Simulation summary

C4H10K2O12P4Zn2 in P-1 by r²SCAN+rVV10 -> average volume per atom 10.9 Å³ per atom; vs experimental value: volume = 11.18 Å³/atom (293 K, diffraction)
Li5Cu(PO4)2 in Pm by HSE06 hybrid DFT -> calculated VBM–CBM gap 4.14 eV
ZrTiTe4 in P2/m, +2.4% biaxial strain in the (100) plane, other dimensions held by DFT-LDA -> minimum optical phonon frequency ω_min at the Γ point (imaginary modes negative) 78.93 1/cm
Cl4F2K2Mo in P-1 by r²SCAN+U -> magnetic moment 0.00 μB per atom
AuInSn2 in P4mm by OFR2 -> heat of formation 0.01 eV/atom
F6HgLiNa in P312 by SevenNet-0 (machine-learned potential) (remark: doubtful: it relaxed to a cell whose proportions differ from the given one's by over 8%) -> average volume per atom 13.3 Å³ per atom
Fe3NbNi12 in P4/mmm by r2SCAN meta-GGA -> heat of formation -0.14 eV/atom
β-N4Si3, N self-interstitial by r2SCAN meta-GGA -> binding energy (BE) of one additional N atom -4.98 eV, excess volume of the cell with one added N atom over the pristine cell 11.4 Å3, total magnetic moment of the cell with one extra N atom relative to the pristine cell 1 Bohr magnetons